When trigonal Sr2CN2F2 [P-3m1] (+1% uniaxial deformation along [1-100]) is calculated with HSE06+BSE, the EB of the lowest-lying direct exciton is 1.337 eV and the refractive index at λ = 589 nm from the Bethe–Salpeter equation is 1.676.

We ran MGGAC on triclinic C10H7F2N3O [P-1] and found that its calculated E_gap is 3.85 eV.

We ran r2SCAN on Hf5ZrAl3 [P63/mcm] and found that its DOS at EF is 0.79 per eV per atom.

We ran r2SCAN with spin–orbit coupling on Tutton salt K2Mg(SeO4)2·6H2O and found that its SOC-induced valence-band spin splitting is 0.00 meV, its coefficient α of the SOC-induced valence-band spin splitting is 0.00 eV Å, its spin splitting ΔCB is 0.00 meV and its conduction-band spin-splitting coefficient α is 0.00 eV Å.

When orthorhombic CsClO2 [Cmcm] is calculated with r2SCAN, the conduction-band effective mass is 0.89 mₑ.

When orthorhombic K2CuVS4 [Fddd] is calculated with r2SCAN+rVV10, the rms displacement u_rms of V along [100] at T = 298 K is 0.086 angstrom, the r.m.s. amplitude of vibration of vanadium parallel to the b axis at 298 K is 0.111 angstrom, the square root of the c-axis mean-square displacement (MSD) of V at 298 K is 0.113 angstrom, the rms displacement u_rms of S along [100] at T = 298 K is 0.112 angstrom, the r.m.s. amplitude of vibration of sulfur parallel to the b axis at 298 K is 0.139 angstrom and the square root of the c-axis mean-square displacement (MSD) of S at 298 K is 0.138 angstrom.

We ran r2SCAN on orthorhombic Au5Al [Cmmm] and found that its interband contribution to ε2 at 3 eV is 8.4 and its interband contribution to ε2 at 5 eV is 5.3.

We ran r2SCAN on the (10-10) surface of CrAs [P63/mmc] and found that its E_surf is 1.39 J/m^2.

We ran PET-MAD-S 1.6 (machine-learned potential) on rhombohedral Na5H4F [R-3m] (remark: without LO-TO splitting) and found that its maximum zone-center phonon frequency (no LO-TO splitting) is 913 cm-1.

When hexagonal La6RhGe2 [P-62m] is calculated with r2SCAN, the La-5d N(EF) per eV per La atom is 1.18, the La-4f N(EF) per eV per La atom is 0.14, the Rh-4d N(EF) per eV per Rh atom is 0.48, the Ge-4s N(EF) per eV per Ge atom is 0.025 and the Ge-4p N(EF) per eV per Ge atom is 0.24.

Measurements on AlN (P63mc) find a refractive index of 2.2. We ran r2SCAN, of the electrons alone, at long wavelengths on orthorhombic AlN [Pmn2_1] and found that its birefringence δ is 0.045 and its n is 2.040.

We ran r2SCAN+U on Li2Ni(CO3)2 [P21/c] and found that its total magnetic moment per atom is 0.18 μB per atom.

When Sc3AlC3 [Pmma] is calculated with r2SCAN (remark: metallic, and in good metals electrons carry most of the heat), the bulk-to-shear modulus ratio is 1.56, the longitudinal speed of sound is 7.70 km s⁻¹, the transverse acoustic velocity is 4.53 km s⁻¹, the Debye velocity is 5.02 km s⁻¹, the Debye characteristic temperature is 611 K and the κL,min is 1.6 W/mK.

We ran r2SCAN on trigonal Ba5V5O14 [P-3m1] and found that its bulk modulus K is 102 GPa.

When tetragonal Ga5Sn4 [I4/mmm] is calculated with r2SCAN, the Ga 4s orbital occupancy per atom is 1.4, the barycentre of the filled part of the Ga 4s band referenced to the Fermi energy is -5.06 eV, the Ga 4p orbital occupancy per atom is 1.7, the barycentre of the filled part of the Ga 4p band referenced to the Fermi energy is -4.25 eV, the Sn 5s orbital occupancy per atom is 1.6 and the barycentre of the filled part of the Sn 5s band referenced to the Fermi energy is -6.45 eV.

In experiments on LaFeO3 (Pnma), the formation enthalpy is -1374 kJ/mol (298 K). When orthorhombic LaFeO3 [Pnma] is calculated with vdW-DF-cx, the formation energy from the elements is -2.56 eV/atom.

When NbTiSi [I4/mmm] is calculated with PBEsol, the average DOS within approximately ±0.4 eV of the Fermi level is 0.648 states/eV per atom.

We ran r2SCAN+rVV10 on trigonal RbYCdCl6 [P-31c] and found that its distance to the convex hull is 32 meV/atom, its energy of cohesion is 3.80 eV/atom and its calculated density is 2.92 g/cm³.

When tetragonal SrPtSn3 [I4mm] is calculated with r2SCAN, the interband contribution to ε2 at 3 eV is 14 and the interband contribution to ε2 at 5 eV is 6.3.

When monoclinic NaInP2O7 [P2_1/c] is calculated with r2SCAN, the wavenumber of the highest-lying longitudinal polar phonon is 1268 cm-1.

When Ni (001) on CaSnO3 (001) (orthorhombic perovskite structure) is calculated with r2SCAN+rVV10 with HSE06 band edges, the n-type barrier height is 0.85 eV.

When the (001) surface of tetragonal Ti2Ni2GaSb [I-42d] (a half layer of Ni termination above Ti) is calculated with r2SCAN, the isotropic part of the surface stress tensor (positive for tension) is 1.8 N/m.

We ran r2SCAN+U on orthorhombic YMoO3 [Pnma] and found that its total magnetic moment per atom is 0.00 μB per atom.

We ran r2SCAN+rVV10 on orthorhombic InOCl [Pmmn] (T = 600 K) and found that its median mean free path Λ of thermal energy carriers is 16 nm, its median group velocity vg of the heat carriers is 2.6 km s⁻¹ and its κ-weighted median phonon relaxation time is 6.0 ps.